Simulation summary

PdTe2 in Pa-3, Cl substituting for Te, 1 in 16 by DFT-PBEsol (remark: doubtful: it includes the strain energy of another functional's geometry) → energy of substitution 0.24 eV
NaSr$_4$SiS$_4$ in Pban by DFT-HSE06 → theoretical band gap E$_g$ 1.53 eV
CdGa$_2$GeAs$_4$ in I-42m, (102) surface by r²SCAN+rVV10 → E$_{vac}$ − E$_{VBM}$ 5.15 eV
4H-zinc(II) sulfide in P6$_3$mc, +1% uniaxial deformation along [11-20] by Stillinger-Weber (force field) → E(ε) − E(0) 0.347 meV per atom, longitudinal stress in uniaxial tension (+) or compression (−) 0.556 GPa
KLaP4O12 in P21 by DFT-r2SCAN → K RMS displacement per axis at 0 K 0.067 Å, La RMS displacement per axis at 0 K 0.034 Å, P RMS displacement per axis at 0 K 0.043 Å, O RMS displacement per axis at 0 K 0.063 Å
Cs$_2$KIrCl$_6$ in Fm-3m by r²SCAN+rVV10 → frequency of the uppermost Cl NQR line 18.5 MHz
Sr$_4$TiTa$_3$O$_{12}$ in P4/mmm, (001) surface by DFT-r2SCAN → surface energy σ 1.21 J/m2
Pb$_2$SnSeTe$_2$ in P3m1, Se$_{\mathrm{Sn}}^{0}$, 24 atoms/cell by DFT-PBEsol (remark: doubtful: the moment doesn't fit the electron count, so bands are partly filled on this k-mesh) → total spin moment m$_s$ of the cell 1.275 Bohr magnetons, highest spin moment of any atom 0.344 Bohr magnetons
H-terminated diamond (111)/Y$_3$Si$_5$ interface by DFT-r2SCAN → interface energy 0.42 J/m2
RbAgMg$_2$Sb$_2$ in P4mm by PET-OMAD-S (machine-learned potential) → V/N 30.4 A^3/atom
zirconium chloride in Pca2$_1$ by r²SCAN+rVV10 → average QTAIM charge of Zr 2.41 e, average QTAIM charge of Cl -0.60 e
SnS2 in Fd-3m, +3.6% shear strain between [001] and [110] by DFT-HSE06 → m$_e$* 0.39 m_e
MgZrN$_2$ in I4$_1$/amd, V$_{\mathrm{Mg}}^{0}$, Mg-rich conditions by DFT-r2SCAN → unrelaxed defect formation energy 6.65 eV
Ti$_6$PtTe$_2$ in P-62m by DFT-r2SCAN → formation energy per atom -0.61 eV/atom
B1 calcium polonide by r²SCAN with spin–orbit coupling (remark: The undoped crystal's own electrons and holes change the coefficient by 10 μV/K or more up to 10¹⁸ per cm³ at 900 K, and the second set's often at heavier doping and lower temperature too. Those values hang on the gap, and on giving electrons and holes the same relaxation time. r2SCAN usually makes a gap too narrow. HSE06 gives these bands a gap of 1.21 eV) → undoped thermopower S at 600 K with relaxation time inversely proportional to the DOS 396 μV K⁻¹, undoped thermopower S at 900 K with relaxation time inversely proportional to the DOS 254 μV K⁻¹
Ir$_2$Co$_7$Ni in P3m1 by PET-OMat-S (machine-learned potential) → K$_0$ 197 GPa
monoclinic hafnium dioxide in P2$_1$/c, N$_{\mathrm{O}}$–S$_{\mathrm{O}}$ complex by DFT-HSE06 (remark: the host may rearrange around N_O–S_O(+3); a level of N_O–S_O may be missing) → ε(3+/1+) − E$_v$ 1.78 eV, E$_c$ − ε(3+/1+) 3.90 eV
Na in Im-3m, -2.25% biaxial strain in the (111) plane by DFT-r2SCAN → D(E) averaged from about 0.2 eV below to about 0.2 eV above E$_F$ 0.437 states/eV per atom, mean Fermi speed 11.24 10⁵ m/s, direction-averaged Drude plasma frequency 6.185 eV, intraband plasma frequency ω$_p$ (E ∥ ab) 6.192 eV, unscreened plasma frequency along c 6.170 eV, direction-averaged resistivity scaling figure of merit (ρ$_{0λ}$) 14.05 10⁻¹⁶ Ω m²; vs measured: unstrained Na (Im-3m): plasma energy = 5.7 eV (by fitting optical data), plasma energy = 5.7 eV (Drude fit to optical data)
SbSe in P-3m1 by HSE06+D3(BJ) → V/N 26.0 A^3/atom
TlAgI$_2$ in I4/mcm, negative charge carriers (e⁻) by HSE06 with spin–orbit coupling → peak thermoelectric power factor per relaxation time at 300 K 3.0 ×10¹⁰ W/(m K² s), peak thermoelectric power factor per relaxation time at 600 K 8.7 ×10¹⁰ W/(m K² s), peak thermoelectric power factor per relaxation time at 900 K 16 ×10¹⁰ W/(m K² s)
Sn$_3$S$_3$Se$_2$Te in Cm, freestanding sheet, 1L by rVV10 → energy of cleavage 0.37 J/m2
Ga$_3$VO$_7$ in C2, (001) surface by DFT-r2SCAN → surface energy σ 1.09 J/m2
SnIrSe in P2$_1$/c, (11-1) surface by DFT-r2SCAN → surface energy σ 1.21 J/m2
LaCr$_3$ in P2$_1$/m by DFT-r2SCAN → theoretical density 6.10 g/cm³, decomposition energy ΔE$_d$ (compound minus competing phases) 101 meV per atom, cohesive energy 3.50 eV/atom, DOS at E$_F$ 0.40 per eV per atom
Ba$_3$As$_4$ in Fdd2, (101) surface, outermost layer 2 As, subsurface 3 Ba, from the bulk band edges by r²SCAN+rVV10 → E$_{vac}$ − E$_{VBM}$ 3.70 eV
SrY2O4 in Fd-3m, O vacancy by DFT-HSE06 (remark: further charges may be stable) → ε(2+/1+) − E$_v$ 2.60 eV, E$_c$ − ε(2+/1+) 2.67 eV, ε(1+/0) − E$_v$ 3.92 eV, E$_c$ − ε(1+/0) 1.36 eV
CuS$_2$F in C222$_1$ by HSE06 with spin–orbit coupling → ratio of c-axis electrical conductivity to relaxation time at 300 K without doping 58 ×10¹⁸ per Ω m s, ratio of c-axis electrical conductivity to relaxation time at 600 K without doping 59 ×10¹⁸ per Ω m s, ratio of c-axis electrical conductivity to relaxation time at 900 K without doping 60 ×10¹⁸ per Ω m s
BiAlGeO5 in C2/c by DFT-r2SCAN (remark: has imaginary modes; without LO-TO splitting) → highest optical phonon frequency at Γ 825 cm^-1
Na$_3$PbIn$_3$I$_8$ in R-3m by r²SCAN+rVV10 → theoretical band gap E$_g$ 2.36 eV
IrSbSe in Pca2$_1$, holes in the valence band by HSE06 with spin–orbit coupling → thermopower S with 1e+18 carriers/cm³ at 900 K 742 μV K⁻¹, thermopower S with 1e+19 carriers/cm³ at 900 K 544 μV K⁻¹, thermopower S with 1e+20 carriers/cm³ at 900 K 347 μV K⁻¹, thermopower S with 1e+21 carriers/cm³ at 900 K 157 μV K⁻¹
Sc$_2$HfO in Cmmm by BEEF-vdW → theoretical band gap E$_g$ 0.00 eV
Na$_3$EuF$_7$ in Cm by DFT-r2SCAN → d$_{NN}$(Eu–F) 2.16 Å, d$_{NN}$(Na–F) 2.27 Å